PBE0 run on Sr2Ga6O11 (Pnnm) (remark: without LO-TO splitting) finished: highest-frequency Γ mode without LO–TO splitting = 832 1/cm
PET-OMAD-S (machine-learned potential) run on wurtzite BP (P63mc), +1.5% biaxial strain in the (11-20) plane (remark: without LO-TO splitting) finished: highest-frequency Γ mode without LO–TO splitting = 777 1/cm [lab value: unstrained BP (zinc blende, F-43m): highest zone-centre phonon = 794 cm⁻¹ (300 K, Raman scattering)]
PET-OMat-S (machine-learned potential) run on TaRh2Ga (I4/mmm) (remark: without LO-TO splitting) finished: highest-frequency Γ mode without LO–TO splitting = 205 1/cm
SevenNet-l3i5 (machine-learned potential) run on BaCaAu2Ag2 (P-3m1), at 2 GPa (remark: without LO-TO splitting) finished: highest-frequency Γ mode without LO–TO splitting = 163 1/cm
r2SCAN run on MgZn3Zr4Rh4 (I4mm), -0.8% uniaxial strain along [001] (remark: without LO-TO splitting) finished: highest-frequency Γ mode without LO–TO splitting = 320 1/cm
PBEsol run on magnesium sesquicarbide (C2/m), +3% biaxial strain in the (100) plane (remark: without LO-TO splitting) finished: highest-frequency Γ mode without LO–TO splitting = 1709 1/cm
r²SCAN+rVV10 run on YInTe3 (R3m) (remark: without LO-TO splitting) finished: highest-frequency Γ mode without LO–TO splitting = 189 1/cm
r2SCAN run on Rb2NaCo(CN)6 (P21/c) (remark: without LO-TO splitting) finished: highest-frequency Γ mode without LO–TO splitting = 2214 1/cm